Calculated properties

Formula; Space group; Case; Theory; Remark; Result; measured
MnInAlF₆; P312; -; r2SCAN+U; -; "aluminum 3p occupation number per atom 0.5; centroid of the occupied Al 3p PDOS (E_VBM = 0) -5.70 eV; fluorine 2p occupation number per atom 5.7; centroid of the occupied F 2p PDOS (E_VBM = 0) -4.62 eV"; -
SmAlGe; I4₁md; -; r2SCAN with spin–orbit coupling; The undoped crystal's own electrons and holes change the coefficient by 10 μV/K or more up to 10²⁰ per cm³ at 300 K, up to 10²⁰ at 600 K and up to 10²¹ at 900 K, and the second set's often at heavier doping and lower temperature too. Those values, of which some even have their sign reversed, hang on the overlap, and on giving electrons and holes the same relaxation time. r2SCAN can close a real gap. In the DFT code and without spin-orbit coupling, HSE06 gives these bands no gap; "intrinsic Seebeck coefficient along the a axis at 300 K -2 μV K⁻¹; intrinsic Seebeck coefficient along the a axis at 600 K 1 μV K⁻¹; intrinsic Seebeck coefficient along the a axis at 900 K 1 μV K⁻¹; undoped c-axis Seebeck coefficient at 300 K -7 μV K⁻¹; undoped c-axis Seebeck coefficient at 600 K 13 μV K⁻¹; undoped c-axis Seebeck coefficient at 900 K 10 μV K⁻¹"; -
anatase-type ZrO2; I41/amd; +2.4% biaxial strain in the (110) plane, other dimensions held; HSE06; -; calculated smallest valence-to-conduction band gap at the same k-point 5.600 eV; unstrained ZrO2 (monoclinic, P21/c): smallest direct gap = 5.3 eV (electron energy loss spectroscopy)
Sr₄N₂Se; Cmcm; -; r2SCAN; -; "bulk-to-shear modulus ratio 1.91; longitudinal speed of sound 4.50 km s⁻¹; S-wave velocity VS 2.50 km s⁻¹; average sound velocity 2.78 km s⁻¹; Debye temperature 287 K; glass limit of κ_lat 0.63 W m⁻¹ K⁻¹"; -
MnRhCoSi; F4̄3m; biaxial ε∥ = -1%, (001) plane; HSE06; -; net spin moment 1.3 Bohr magnetons per atom; -
tetragonal CdZnTe₂(100) [zincblende (110)] on a tetragonal CoF₂(100) substrate; -; -; r2SCAN+rVV10; -; "work of separation 0.625 J/m2; closest atomic contact across the interface 2.07 angstrom; interface dipole potential step ΔV -0.631 eV"; -
(NH4)2In2B2P4O16(OH)2; P-1; -; r2SCAN; -; "bulk-to-shear modulus ratio 1.94; longitudinal speed of sound 5.88 km s⁻¹; S-wave velocity VS 3.25 km s⁻¹; average sound velocity 3.62 km s⁻¹; Debye temperature 502 K; glass limit of κ_lat 1.5 W m⁻¹ K⁻¹"; -
MnIn₂SnO₆ (112̄0); R3; top layer O, then 2 O, from the bulk band edges; HSE06; -; VBM depth below vacuum 6.5 eV; -